Calculated properties

| Formula | Space group | System | Method | Remark | Result | observed |
|---|---|---|---|---|---|---|
| irarsite (IrAsS) | P2₁3, no. 198 | - | r2SCAN + SOC | - | valence spin splitting 130 meV; conduction spin splitting 0.00 meV | - |
| Sr₃Ni₃Zn | Cmcm, no. 63 | - | r²SCAN | - | field gradient Vzz (Zn) -6.97 ×10²¹ V/m²; field gradient's asymmetry (Zn) 0.70; quadrupole coupling size (Zn) 20.6 MHz; highest NQR line (Zn) 5.72 MHz | - |
| Ni₂GeS₃ | Cc, no. 9 | - | r²SCAN | - | band centre from the Fermi level (filled shells, S 3p) -5.17 eV | - |
| PrBr3 | P63/m | - | r2SCAN+rVV10 shifted to the HSE06 gap | - | refractive index at long wavelengths 2.08; electronic permittivity 4.31; refractive index at 589 nm 2.14; birefringence at long wavelengths 0.045; birefringence at 589 nm 0.048; Abbe number 24 | - |
| Zn2Ga | I4/mmm | - | r²SCAN | - | nearest neighbours (Zn–Zn) 2.45 Å; nearest neighbours (Zn–Ga) 2.47 Å | - |
| SiTeS | P2₁/c, no. 14 | - | r2SCAN+rVV10 | - | volume 28.3 Å³ per atom | - |
| Sr₂MgCu₃Sn₄ | P4̄m2, no. 115 | - | r²SCAN | - | width of hyperbolic range 0.00 eV; mean interband ε2 from 800 to 2500 nm 23 | - |
| Sr₂Si₅N₈ | Pmn2₁, no. 31 | at the r2SCAN geometry | evGW0 | - | calculated least direct gap 5.28 eV | optical gap 4.68 eV (at an unstated temperature, by diffuse reflection, on a powder) |
| AgRu(SO4)2 | C2/m | - | r²SCAN | - | field gradient Vzz (S) -2.70 ×10²¹ V/m²; field gradient's asymmetry (S) 0.09; quadrupole coupling size (S) 4.53 MHz; highest NQR line (S) 2.27 MHz | - |
| SrHfTe3 | C2/m | - | r2SCAN shifted to the HSE06 gap + SOC | - | refractive index at 589 nm (perpendicular to the ab plane) 3.16; refractive index at 589 nm (along b) 4.11; refractive index at 589 nm (along a) 4.30 | - |
| LuNi₄Cd | F4̄3m, no. 216 | - | r²SCAN | - | field gradient Vzz (Lu) 0.00 ×10²¹ V/m²; field gradient Vzz (Ni) -1.84 ×10²¹ V/m²; field gradient's asymmetry (Ni) 0.00; quadrupole coupling size (Ni) 7.22 MHz; highest NQR line (Ni) 3.61 MHz; field gradient Vzz (Cd) 0.00 ×10²¹ V/m² | - |
| ordered CsSnCl₂.₅I₀.₅ | Amm2, no. 38 | under biaxial strain of -2% in the (001) plane | HSE | - | volume 37.4 Å³ per atom | - |
| Sr4Bi2O9 | P21/c | interstitial H, in equilibrium with the phases into which the crystal would decompose | r2SCAN with HSE06 band edges | further charges may be stable | formation energy with Fermi level at valence band top (charge -1) 2.57 eV | - |
| Sc2Se3 | Fddd | N on Se's site, site 16e at 0.37 0.12 0.12, in the growth that favours it most | r2SCAN with HSE06 band edges | - | formation energy with Fermi level in mid gap 1.47 eV | - |
| RbNaTlBi | - | (112̄0)-cut slab, approximately 11 Å thick, indexed in the ordered unit cell, with In on the outermost Na sites | HSE12s | - | electron affinity 3.03 eV | - |
| Na₃BiO(OH)₄·2H₂O | P1̄, no. 2 | p-type conduction | r2SCAN + SOC | The holes are so heavy that they may hop rather than move in bands, which the calculation assumes | Seebeck coefficient at 600 K (doping 1e+18 per cm³) 816 μV/K; Seebeck coefficient at 600 K (doping 1e+19 per cm³) 618 μV/K; Seebeck coefficient at 600 K (doping 1e+20 per cm³) 419 μV/K; Seebeck coefficient at 600 K (doping 1e+21 per cm³) 219 μV/K | - |
| Ho₄Rh₇Ge₆ | Im3̄m, no. 229 | - | r²SCAN | - | interband ε2 (3 eV) 17; interband ε2 (5 eV) 9.1 | - |
| VNi₃Ga₂ | P4/mmm, no. 123 | - | r²SCAN | - | shear modulus 57.8 GPa; Young's modulus 157 GPa; Poisson ratio 0.36; density 8.45 g/cm³; hydrostatic bulk modulus 181 GPa; universal anisotropy index 5.2 | - |
| Na3YbSi2O7 | P63/m | - | r²SCAN | - | energy above hull 9 meV/atom; cohesive energy 5.47 eV/atom; density 3.94 g/cm³; formation energy with spin-orbit coupling -2.823 eV/atom | - |
| MnAgZnIn | P4mm, no. 99 | - | AM05 | - | volume 16.0 Å³ per atom | - |
| ordered Zn₀.₇₅Hg₀.₂₅S₀.₅Se₀.₅ | C2, no. 5 | - | r²SCAN | - | energy of formation -0.74 eV per atom | - |
| K3BP2 | C2/c | holes | r2SCAN + SOC | - | Seebeck coefficient at 900 K (doping 1e+18 per cm³) 759 μV/K; Seebeck coefficient at 900 K (doping 1e+19 per cm³) 561 μV/K; Seebeck coefficient at 900 K (doping 1e+20 per cm³) 364 μV/K; Seebeck coefficient at 900 K (doping 1e+21 per cm³) 174 μV/K | - |
| SrIr₂Ga₅ | Immm, no. 71 | - | r²SCAN | - | elastic constant (C44) 34.6 GPa; elastic constant (C55) 33.1 GPa; elastic constant (C66) 49.2 GPa | - |
| alpha-Al2O3 | R-3c | Si on Al's site next to Si on Al's site | HSE | shallow levels aren't counted | highest stable charge 2 e; lowest stable charge -2 e | - |
| Be2B2O5 | Imm2 | - | r²SCAN | - | volume 7.1 Å³ per atom | - |
| FeCo(110) [Pm3̄m]/SrH₂(100) [Pnma] interface | - | - | r2SCAN+rVV10 | - | shortest distance across 1.69 Å; interface dipole 2.20 eV | - |
| Bi₆MgO₈(SO₄)₂ | C2, no. 5 | Fe_{Mg} center | HSE | - | transition level above valence band (+1/0) 2.09 eV; transition level below conduction band (+1/0) 2.22 eV | - |
| MgSb₂O₄ | P4₂/mbc, no. 135 | - | HSE | - | calculated least direct gap 3.48 eV; density 5.08 g/cm³; energy above competing phases -46 meV/atom | density 5.09 g/cm³ |
| Hf2Ni9Cu | P4/mmm | - | r²SCAN | - | mean Bader charge (Hf) 1.59 e; mean Bader charge (Ni) -0.36 e; mean Bader charge (Cu) 0.02 e | - |
| Na₂Fe₂OSe₂ | I4/mmm, no. 139 | - | r²SCAN | - | electron mass (in the ab plane) 3.6 m_e; electron mass (along c) 11 m_e | - |
| ordered Sc₀.₂₅In₀.₂₅Al₀.₅N | C2/m, no. 12 | - | PET-OMat-S (machine-learned potential) | without LO-TO splitting | top optical phonon 631 cm⁻¹ | - |
| Zr₃Pt₂NiSi₃ | P3m1, no. 156 | lattice parameters set to Ti₃Pt₂NiSi₃ values | r²SCAN | - | calculated band gap 1.15 eV | - |